Computed values

Ag8SiS6 (Pna2_1)
functional: DFT-HSE06
lattice parameter a: 15.154 Å
unit cell dimension b: 7.542 Å
c: 10.655 Å
observed: a = 15.024, b = 7.428, c = 10.533 Å (diffraction, on the paper's own axes)

filled skutterudite LaRu4As12 (Im-3), Sn substituting for As, 1 in 24
functional: DFT-r2SCAN
lattice parameter a: 8.584 Å
average nearest-neighbor distance at the 4-coordinate dopant site: 2.642 Å
lattice volume change on a per-atom basis: 1.377 %

K2MgSnTe4 (I-42m)
functional: DFT-HSE06
lattice parameter a: 8.750 Å
c: 7.317 Å
density: 4.337 g/cc
average nearest-neighbor distance: 2.998 Å
shortest interatomic distance: 2.764 Å

La3Y3Zn3AlGa2 (Imm2)
functional: DFT-r2SCAN
lattice parameter a: 5.205 Å
unit cell dimension b: 15.63 Å
c: 7.362 Å
density: 5.799 g/cc
average nearest-neighbor distance: 3.162 Å

ScHBrI (R3m)
functional: r²SCAN+D3(BJ)
lattice parameter a: 3.698 Å
c: 21.76 Å
density: 4.886 g/cc
average nearest-neighbor distance: 2.497 Å
average distance between H and its 3 nearest neighbours: 2.136 Å

Y2V2O7 (Fd-3m), Pd substituting for V, 1 in 8
functional: DFT-r2SCAN
lattice parameter a: 10.01 Å
average nearest-neighbor distance at the 6-coordinate dopant site: 2.012 Å
lattice volume change on a per-atom basis: 0.544 %

HfSeH2 (Pmn2_1), -2% uniaxial strain along [100]
functional: DFT-r2SCAN
lattice parameter a: 3.416 Å
unit cell dimension b: 5.005 Å
c: 5.526 Å
density: 9.120 g/cc
average nearest-neighbor distance: 2.122 Å
min. H–1NN distance: 1.980 Å

CuNiO2 (Pmmm), +1% uniaxial strain along [010]
functional: DFT-r2SCAN
lattice parameter a: 2.795 Å
unit cell dimension b: 2.899 Å
c: 15.13 Å
density: 6.266 g/cc
average nearest-neighbor distance: 1.890 Å
min. Ni–1NN distance: 1.862 Å

NbPt2 (Immm)
functional: DFT-r2SCAN
lattice parameter a: 2.807 Å
unit cell dimension b: 3.971 Å
c: 8.518 Å
density: 16.90 g/cc
average nearest-neighbor distance: 2.802 Å
observed: a = 2.801, b = 3.951, c = 8.459 Å (diffraction, on the paper's own axes)

Sr2PdCu (R3m), -3% biaxial strain in the (11-20) plane
functional: DFT-r2SCAN
lattice parameter a: 4.297 Å
c: 22.72 Å
density: 4.622 g/cc
average nearest-neighbor distance: 2.799 Å
min. Pd–1NN distance: 2.491 Å
distance from Pd to its farthest first-shell neighbor: 2.523 Å

YSc4AlN6 (Pmmm)
functional: DFT-HSE06
lattice parameter a: 3.164 Å
unit cell dimension b: 4.542 Å
c: 9.528 Å
density: 4.605 g/cc
average nearest-neighbor distance: 2.205 Å

Ag3AlGa2O6 (C2/m), -1% uniaxial strain along [001]
functional: DFT-r2SCAN
lattice parameter a: 5.112 Å
unit cell dimension b: 8.853 Å
c: 6.348 Å
density: 6.982 g/cc
average nearest-neighbor distance: 1.978 Å
min. O–1NN distance: 1.922 Å

SiO2 (C2)
functional: DFT-r2SCAN
lattice parameter a: 7.602 Å
unit cell dimension b: 11.96 Å
c: 4.913 Å
density: 1.954 g/cc
average nearest-neighbor distance: 1.612 Å
lattice angle β of the conventional cell: 113.8 degrees
observed: SiO2 (amorphous, fused quartz): density 2200 kg/m³ (298 K)

fergusonite lanthanum niobate, point defect Pb_Nb, 1 in 4
functional: DFT-PBEsol
lattice parameter a: 7.421 Å
unit cell dimension b: 11.48 Å
c: 5.273 Å
average nearest-neighbor distance at the 4-coordinate dopant site: 2.087 Å
lattice volume change on a per-atom basis: 0.960 %

B20 PdGa
functional: optB88-vdW
lattice parameter a: 4.968 Å
observed: a = 4.88 Å (FeSi type (B20))

NaNbWO6 (P-42_1m), -0.5% biaxial strain in the (001) plane
functional: DFT-HSE06
lattice parameter a: 4.714 Å
c: 10.02 Å
density: 5.903 g/cc
average nearest-neighbor distance: 1.900 Å
min. Nb–1NN distance: 1.887 Å
distance from Nb to its farthest first-shell neighbor: 2.056 Å